DFT results

| crystal | space group | case | method | result | experiment |
|---|---|---|---|---|---|
| CuMn2Se4 | Fd-3m | transition: Curie | PBE force theorem | Curie-Weiss temperature by the force theorem 226 K; magnon bandwidth by the force theorem 45 meV; spin-wave stiffness by the force theorem 335 meV Å² | - |
| rock-salt NbC | Fm-3m | - | RPBE | volume 11.4 Å³/atom | volume = 11.16 Å³/atom (diffraction) |
| SnGeOF2 | C2/m, no. 12 | - | r2SCAN+rVV10 | computed band gap 2.87 eV | - |
| LiGaTeCl2 | Pmn2_1, no. 31 | - | DFT (r2SCAN) | Fröhlich coupling α of the electrons 2.18; binding of the electrons' large polaron 55.9 meV; electronic permittivity behind the polarons 4.22; static permittivity behind the polarons 7.6 | - |
| Cd(OH)2 | P31m | - | r2SCAN+D3 | formation energy -1.14 eV/atom | Cd(OH)2 (hexagonal, P-3m1): formation enthalpy = -561 kJ/mol (298 K) |
| delafossite CuFeO2 | - | - | PBE+U | largest atomic moment 3.89 μB; magnetisation 0.00 T; lead of parallel spins over the best other order -42 meV per magnetic atom | ordered moment = 4.4 μB (for Fe, by neutron diffraction), saturation moment per atom = 1.25 μB (delafossite, rhombohedral, powder, in a saturating field, 8 K, pulsed-field magnetization) |
| AgBiSnS3 | Pmn2_1, no. 31 | - | DFT (r2SCAN) | formation energy -0.32 eV/atom | - |
| AuAg2Sn | P3m1, no. 156 | - | SCAN | density of states within about 0.2 eV of the Fermi level 0.274 states/eV per atom | - |
| GeCoSi | F-43m, no. 216 | - | DFT (r2SCAN) | density of states within about 0.2 eV of the Fermi level 0.375 states/eV per atom; mean Fermi velocity 7.245 10⁵ m/s | - |
| GaAl2AsSe3 | Pmm2 | - | r2SCAN+rVV10 with independent particles and HSE06's gap, at 589 nm | birefringence at 589 nm, if that lies below the direct gap 0.009; refractive index at 589 nm, if that lies below the direct gap 2.75 | - |
| RhSi3As3 | Cm, no. 8 | element: Si | a learned potential, harmonic, on a structure that the potential relaxed and DFT didn't | lowest optical phonon at Γ (negative if imaginary) by a learned potential 147 cm⁻¹; highest phonon at Γ without the LO shift by a learned potential 464 cm⁻¹; lowest phonon among the waves that double the cell (negative if imaginary) by a learned potential 93 cm⁻¹; most imaginary phonon (negative, or 0 if there is none) by a learned potential 0 cm⁻¹; top of the phonon spectrum by a learned potential 475 cm⁻¹; mean phonon frequency by a learned potential 263 cm⁻¹ | - |
| Co3O4 | Imma, no. 74 | - | DFT (r2SCAN) | formation energy -1.28 eV/atom | Co3O4 (Fd-3m): formation enthalpy = -891 kJ/mol |